First-principles data

compound & space group & system & measured & method & remark & result \\
\hline
TbTmSi$_2$O$_7$ & C2 & - & - & HSE06 & 4f levels left out & theoretical smallest valence-to-conduction band separation at the same k-point 6.55 eV \\
ZrPt$_3$Si$_2$ & C2/m & - & - & r²SCAN & - & avg. Bader vol. (Zr) 14.1 Å3; avg. Bader vol. (Pt) 20.6 Å3; avg. Bader vol. (Si) 10.2 Å3 \\
BaMnO(BO$_3$) & Pnma & (100) surface plane, terminated by half a plane of O over B, from the bulk band edges & - & HSE06 & - & surface electron affinity (EA) 3.0 eV \\
Si$_{0.84}$Ta$_{0.16}$O$_x$N$_y$ glass (N/(N+O) = 0.26) & - & - & - & a learned potential & - & mass per unit volume 3.406 g/cm3; total atom concentration 71.879 atoms/nm³; average cation coordination 4.150 \\
C$_{21}$H$_{30}$AgF$_6$Sb & R3 & - & - & r2SCAN+rVV10 & - & energy above the ground-state hull 124 meV atom⁻¹; energy of cohesion 4.49 eV/atom; theoretical density 2.04 g/cm3; heat of formation with spin-orbit effects included -0.364 eV/atom \\
orthorhombic perovskite yttrium cobaltite & - & V$_{\mathrm{Co}}$ & - & HSE06 & - & trap level E$_t$ − E$_v$ (−/2−) 0.39 eV; trap depth E$_c$ − E$_t$ (−/2−) 2.77 eV; trap level E$_t$ − E$_v$ (2−/3−) 1.11 eV; trap depth E$_c$ − E$_t$ (2−/3−) 2.06 eV \\
La$_2$NiSi$_3$ & Pmm2 & - & - & PBEsol & - & heat of formation -0.8 eV/atom \\
TlMg$_{13}$Te$_7$Se$_7$ & R3 & - & - & HSEsol & - & ΔE vs. competing phases 81 meV atom⁻¹ \\
CaB4O7 & Pmn21 & (100) surface, ending in CaO over B, from the bulk band edges & - & HSE06 & - & surface electron affinity (EA) -2.1 eV \\
ordered ZrSnS$_{2.5}$SeTe$_{0.5}$ & P3m1 & superlattice period 4 + 4 & - & r2SCAN+D3(BJ) & - & theoretical bandgap 0.0 eV \\
Mg$_3$PN & P4/mbm & conduction electrons & - & r2SCAN+SOC & - & S at carrier concentration 1e+18 cm⁻³ and T = 600 K -529 μV/K; S at carrier concentration 1e+19 cm⁻³ and T = 600 K -333 μV/K; S at carrier concentration 1e+20 cm⁻³ and T = 600 K -159 μV/K; S at carrier concentration 1e+21 cm⁻³ and T = 600 K -62 μV/K \\
SrSc$_2$Pt$_2$ & I4/mmm & - & - & r²SCAN & - & Sr 4d projected DOS at the Fermi level (states/eV per Sr atom) 0.37; Sc 3d projected DOS at the Fermi level (states/eV per Sc atom) 0.72; Pt 5d projected DOS at the Fermi level (states/eV per Pt atom) 0.087 \\
Cu$_2$ZnNiTe$_4$ & I-42m & wavelength: 633, thickness: 10 & - & r2SCAN+rVV10 & - & CIELAB red–green component 13; b* 54; chroma 55; planar-surface α$_s$ 42 %; visible light transmission (VLT) at 10 nm film thickness 76 % \\
ErMgSn & I4/mmm & - & - & r²SCAN & - & phonon cutoff energy 37 meV \\
niobium pentoxide & C2 & - & Nb2O5 (phase not stated): band gap = 3.41 eV & HSE06 & - & theoretical bandgap 3.3 eV \\
RbCrSnCl6 & P312 & 119Sn Mössbauer spectrum & - & r2SCAN+rVV10 & - & isomer shift (IS) at the Sn site relative to CaSnO$_3$ or SnO$_2$ 4.36 mm/s; Sn quadrupole splitting -0.31 mm/s; electric field gradient (EFG) V$_{zz}$ at tin nuclei 3.79 ×10²¹ V/m²; EFG asymmetry parameter η at the Sn site 0.02 \\
Rb$_2$PaF$_7$ & C2/c & hole carriers & - & HSE06+SOC & The holes are so heavy that they may hop rather than move in bands, which the calculation assumes & S at carrier concentration 1e+18 cm⁻³ and T = 600 K 786 μV/K; S at carrier concentration 1e+19 cm⁻³ and T = 600 K 587 μV/K; S at carrier concentration 1e+20 cm⁻³ and T = 600 K 389 μV/K; S at carrier concentration 1e+21 cm⁻³ and T = 600 K 188 μV/K \\
BeCrCm$_3$S$_7$ & P6$_3$ & - & - & r²SCAN & - & average Be Bader charge 1.68 e; average Cr Bader charge 1.36 e; mean net atomic charge of curium from Bader analysis 1.88 e; average S Bader charge -1.24 e \\
SrRh$_2$Bi$_2$ & P2$_1$/m & - & - & r²SCAN & - & hyperbolic spectral bandwidth Δ(ħω) 0.00 eV; mean imaginary part of the interband dielectric function from 800 to 2500 nm 36 \\
cubic Lu$_2$O$_3$ (100) on tetragonal ZnGa$_2$S$_4$ (100) & - & - & - & r2SCAN+rVV10 & - & work of separation (WoS) 1.19 J/m²; shortest interatomic distance across the interface 1.82 Å; interface dipole potential -1.00 eV \\
MgNiCo3O8 & R-3m & - & - & r2SCAN+U & - & energy above the ground-state hull 111 meV atom⁻¹; theoretical density 4.77 g/cm3 \\
Ge$_{0.87}$Si$_{0.13}$O$_2$ glass & - & - & - & r2SCAN+rVV10 & a learned potential made the glass & glass-limit thermal conductivity at 300 K from Cahill's formula 0.69 W m⁻¹ K⁻¹; high-temperature limit of the Cahill-Pohl minimum thermal conductivity 0.74 W m⁻¹ K⁻¹; v$_L$ 3.89 km/s; shear wave velocity 2.28 km/s \\
CuCdAlTe3 & Cm & Cu vacancy, in the growth that favours it most & - & r2SCAN+rVV10 with HSE06 band edges & - & formation energy at the VBM for charge state 0 0.53 eV; formation energy at the VBM for charge state -1 0.57 eV \\
europium oxysulfate & C2/c & - & - & HSEsol & - & theoretical bandgap 3.1 eV \\
hexagonal Hf2PbN & P6_3/mmc & - & - & HSE06 & without LO-TO splitting & highest Γ-point phonon frequency 525 cm-1 \\
C$_4$H$_6$N$_4$O$_8$ & P-1 & - & - & r2SCAN+rVV10 & - & effective hole mass at 21 degrees from the direction perpendicular to the a–c plane 8.1 m₀; hole effective mass along [101] 14 m₀; hole effective mass at 24° from the a* axis 34 m₀ \\
MoRuB & Pnma & - & - & r²SCAN & - & volume-normalized absorption cross section of a small nanosphere in water (400–700 nm) 7.0 μm²/μm³; volume-normalized absorption cross section of a small nanosphere in water (700–1350 nm) 2.7 μm²/μm³ \\
cobalt antimonate & P4$_2$/mnm & - & optical gap = 1.82 eV (powder, UV-visible spectroscopy) & r2SCAN+U & - & theoretical bandgap 1.2 eV \\
PtPdFe3 & I4mm & - & - & EAM (force field) & - & incompressibility 179 GPa \\
Ca$_2$Rh$_3$Sb & R-3m & - & - & r²SCAN & - & real part of the relative permittivity at 633 nm -9.5; optical dielectric constant (imaginary part, 633 nm) 17 \\
ReNi$_2$ & Cmcm & - & - & HISS & - & average volume per atom 11 Å³/atom \\
Ba2YGeSe5 & Cmc21 & - & - & r2SCAN+rVV10 & - & number of electrons in occupied 4p states per Se atom 4.9; occupied Se 4p band center relative to the Fermi level -3.04 eV \\